Measurements on SnSe (Fm-3m) find a volume of 27.27 Å³/atom (diffraction).
Q: What does vdW-DF-cx give for rock-salt SnSe?
A: The atomic volume is 26.6 Å³/atom.